[r²SCAN] tetragonal In4SbTe3 (100) in I4/mmm: r2SCAN E_ads(NH3, molecular) = -0.55 eV
[r²SCAN+rVV10] monoclinic Cs2Np2ZrSe6 in C2/m: 300 K effective density of valence-band states NV = 2.2e+19 cm^-3, VB1–VB2 splitting in the spin channel of the VBM = 0.00 eV, energy spacing ΔE between the α- and β-spin valence-band tops = 1.59 eV
[r²SCAN] cubic VMnCoGa in F-43m: largest atom-resolved magnetic moment = 2.23 μ_B, magnetic polarization J = 0.00 T, absolute value of the spin polarization at EF = 95 % [experiment: VMnCoGa (alloy, Fm-3m): saturation moment per atom = 0.0925 μB (5 K, magnetization)]
[HISS] WMoCrC3 in P-6: lowest Γ-point phonon frequency excluding acoustic modes (imaginary reported as negative) = 234.9 1/cm
[optPBE-vdW] orthorhombic Cr2HfZrTa2C6 in Pmm2, superlattice with a 1 + 1 repeat: net magnetization = 0.33 μB/atom
[r²SCAN+D3(BJ)] monoclinic HfTa2SnSe8 in P2/m, Ta_Se^{0} defect (next to 1 Sn and 2 Ta), 36-atom supercell: electronic density of states near the Fermi level (within about 0.4 eV) = 0.273 states/eV per atom
[r²SCAN] CsK2Ho(PO4)2 in P-3m1, self-trapped hole: self-trapping energy = 1.04 eV, height of the level above the top of the valence band = 2.48 eV, distortion energy E_dist = 1.44 eV, barrier height for site-to-site hopping = 0.30 eV
[PBEsol] triclinic Rb3LuBrCl5 in P1: G_VRH = 5.19 GPa, VRH Young's modulus = 13.82 GPa, max. Γ phonon freq. (computed cell) = 263.5 1/cm, Rb3LuCl6–Rb3LuBr6 mixing energy (R-3 endmembers as reference) = -1.535 meV per atom, ν_VRH = 0.331, polycrystalline longitudinal sound velocity = 2.486 km/s
[r²SCAN+rVV10] Ta3WTe2S6 in Imm2: perceptual lightness L* = 63, a* value = -2, CIELAB b* (+ yellow, − blue) = -3, CIELAB chroma C* = 3
[r²SCAN+rVV10] monoclinic SnGe2As3 in C2/m, at 300 kelvin: cutoff frequency for 50% of the phonon heat transport in 100 nm grains = 59 1/cm, cutoff frequency for 90% of the phonon heat transport in 100 nm grains = 105 1/cm
[r²SCAN+rVV10] Pm-3m MgAg (100)/Pmc21 AlGaN2 (010) [wurtzite (10-10)] interface: shortest distance across the interface = 2.29 Å, dipole-induced potential shift at the interface = -0.72 eV
[PET-MAD-S 1.6 (machine-learned potential)] orthorhombic In4NSb3 in Amm2: lowest Γ-point phonon frequency excluding acoustic modes (imaginary reported as negative) = 26.93 1/cm
[r²SCAN] Au7Sb in C2/m: N_5d(EF) of Au in states/(eV·Au atom) = 0.083, N_5s(EF) of Sb in states/(eV·Sb atom) = 0.046, N_5p(EF) of Sb in states/(eV·Sb atom) = 0.49
[r²SCAN+rVV10] monoclinic HgBeO2 in P21: calculated minimum direct energy gap = 2.10 eV
[r²SCAN] triclinic CaBiVO5 in P-1: Bader volume averaged over Ca sites = 12.1 Å³, Bader volume averaged over Bi sites = 20.0 Å³, Bader volume averaged over V sites = 7.5 Å³, Bader volume averaged over O sites = 15.7 Å³
[r²SCAN + spin-orbit coupling] rhombohedral RbSn2(PO4)3 in R-3, p-type carriers (remark: The holes are so heavy that they may hop rather than move in bands, which the calculation assumes): 900 K Seebeck coefficient when doped to 1e+18 carriers per cubic centimeter = 870 μV/K, 900 K Seebeck coefficient when doped to 1e+19 carriers per cubic centimeter = 671 μV/K, 900 K Seebeck coefficient when doped to 1e+20 carriers per cubic centimeter = 473 μV/K, 900 K Seebeck coefficient when doped to 1e+21 carriers per cubic centimeter = 275 μV/K